Formula; Space group; System; Functional; Remark; Result; experimental value
SrZrO3/Sr0.5Ca0.5ZrO3 on NdScO3(001); -; -; a dielectric-dependent hybrid + spin-orbit coupling; -; "hole barrier from the first layer into the second -0.003 eV; theoretical first layer's gap 5.878 eV; theoretical second layer's gap 5.998 eV"; -
monoclinic KIn2CrCl6; P21/c; -; r2SCAN+U+rVV10 shifted to the HSE06 gap; -; "refractive index at long wavelengths 2.01; electronic permittivity 4.04; refractive index at 589 nm 2.13; birefringence at long wavelengths 0.031; birefringence at 589 nm 0.102; onset of direct absorption at 1 per μm 2.46 eV"; -
2H-tungsten disulfide; -; -; HSE06 + spin-orbit coupling; -; undoped Seebeck coefficient (900 K) -92 μV/K; -
non-crystalline Al37.6Zr2O60.4; -; -; r2SCAN+rVV10; a learned potential made the glass; "harmonic heat capacity (500 K) 0.962 J/(g K); harmonic heat capacity (600 K) 1.01 J/(g K)"; -
orthorhombic Y2Al3Sn; Pmm2; Sn-119 Moessbauer spectrometry; r²SCAN; -; "isomer shift against CaSnO3 or SnO2 (Sn) 1.63 mm/s; quadrupole splitting (Sn) 0.36 mm/s; field gradient Vzz (Sn) -4.29 ×10²¹ V/m²; field gradient's asymmetry (Sn) 0.16"; -
monoclinic Ca8Cu2In; C2/m; -; r²SCAN; -; "mean Bader charge (Ca) 1.12 e; mean Bader charge (Cu) -3.00 e; mean Bader charge (In) -2.99 e"; -
TaB2(10-11) deposited on YNi2(111); -; -; r2SCAN+rVV10; -; "work of separation 3.33 J/m²; shortest distance across 2.01 Å"; -
o'-phosphorus pentoxide; -; interstitial hydrogen atom; HSE; -; "transition level above valence band (+1/-1) 4.46 eV; transition level below conduction band (+1/-1) 2.98 eV"; -
orthorhombic CrBrI2; Amm2; -; N12-SX; not the ground state; largest spin moment on one atom 2.854 μB; -
orthorhombic CuMgSnS4; Imma; -; r²SCAN; -; "mean Bader charge (Cu) 0.70 e; mean Bader charge (Mg) 1.69 e; mean Bader charge (Sn) 1.66 e; mean Bader charge (S) -1.01 e"; -
Cu3IrIn8; Pm-3m; -; r²SCAN; doubtful; "density of states within about 0.4 eV of the Fermi level 0.398 states/eV per atom; energy of mixing from IrIn2 and CuIn2 in the Fm-3m structure -1.756 meV/atom"; -
Sr2LaInSe4; P2/m; -; r2SCAN+rVV10; -; "energy above hull 109 meV/atom; cohesive energy 4.61 eV/atom; density 5.08 g/cm³"; -
hexagonal Ca2CuGe3; P6/mmm; -; r²SCAN; metallic, and in good metals electrons carry most of the heat; "bulk over shear modulus 1.40; longitudinal sound speed 5.14 km/s; transverse sound speed 3.11 km/s; mean sound speed 3.44 km/s; Debye temperature 368 K; minimum lattice thermal conductivity 0.82 W/(m K)"; -
triclinic CsMnS3; P-1; 300 K; r2SCAN+rVV10; -; "median speed (heat carriers along the best direction) 1.3 km/s; median lifetime (heat carriers along the best direction) 3.1 ps"; -
rhombohedral BaAgAl2; R-3m; in the BaAgZn2 lattice; HISS; -; "density of states within about 0.2 eV of the Fermi level 0.728 states/eV per atom; mean Fermi velocity 4.120 10⁵ m/s"; -
β-lutetium pyrosilicate; -; -; r²SCAN; -; volume 12.6 Å³/atom; volume 12.51 Å³/atom (293 K, diffraction)
monoclinic CaY2Te2Se2; P2/m; -; r2SCAN+rVV10; -; "elastic constant (C11) 87.3 GPa; elastic constant (C12) 23.2 GPa; elastic constant (C13) 26.2 GPa; elastic constant (C22) 84.0 GPa; elastic constant (C23) 22.6 GPa; elastic constant (C33) 61.8 GPa"; -
monoclinic C3H3IN2O3; P21/m; -; r2SCAN+D3(BJ); -; "density 2.588 g/cm³; mean distance to the nearest neighbour 1.288 Å; lattice constant a 6.963 Å; lattice constant c 7.192 Å; β of the conventional cell 107.5 °; mean distance from the I site to its first shell of neighbours 2.053 Å"; -
zinc silicate-II; -; -; r²SCAN; -; "elastic constant (C11) 186 GPa; elastic constant (C12) 130 GPa; elastic constant (C13) 130 GPa; elastic constant (C33) 192 GPa; elastic constant (C44) 71.9 GPa; elastic constant (C66) 51.3 GPa"; -
(001) tetragonal CsPb2Cl5 surface; -; terminated by half a plane of Cs, with 2 Cl beneath; r2SCAN+rVV10; -; outer atoms move out from slab middle (Cs) -0.21 Å; -
monoclinic C8H12N6NiO2S2; P21/c; -; r2SCAN+rVV10; -; theoretical least direct gap 3.20 eV; -
orthorhombic Na3POS3 (sodium trithiophosphate); Cmc21; (110) slab, NaS-terminated, with NaS and PO beneath, from the bulk band edges; HSE; -; surface ionization energy 6.12 eV; -
(210) cubic Fe3Rh surface; Fm-3m; -; r²SCAN; -; work function 4.23 eV; -
a-Ge37Se55Te8; -; -; r2SCAN+rVV10; a learned potential made the glass; "density 4.505 g/cm³; Young's modulus 20.805 GPa; mean coordination 2.727; mean bond length 2.428 Å; formation energy -0.157 eV/atom"; -
(102) orthorhombic Tl2HfO3 surface; Pnma; -; r²SCAN; -; surface energy 0.28 J/m2; -
hexagonal Zr5CSb3; P63/mcm; -; r²SCAN; -; "interband ε2 (3 eV) 14; interband ε2 (5 eV) 12"; -
tetragonal NbNiIrGa; I-4m2; Ir-193 Moessbauer spectrometry; r²SCAN; -; isomer shift against Ir metal (Ir) 0.81 mm/s; -
triclinic C9H14CuF3O3S; P-1; -; r2SCAN+rVV10; -; mean electron mass 9.80 m_e; -
rhombohedral Ba2Hf7O16; R-3; -; HSE; -; volume 12.9 Å³/atom; -
monoclinic In3Se2S2; C2/m; -; GGA-PBEsol; -; lowest optical phonon at the zone centre (negative if imaginary) 55.73 cm⁻¹; -
(101) tetragonal CaLa2Cu2O6 surface; I4/mmm; thickness t = 7.4 Å; GGA-PBEsol; -; surface energy 0.98 J/m2; -
Sr2Ag4ZnGa3; P-4m2; -; r²SCAN; -; "reflectance (450 nm) 68 %; reflectance (550 nm) 74 %; reflectance (633 nm) 75 %; reflectance (650 nm) 75 %"; -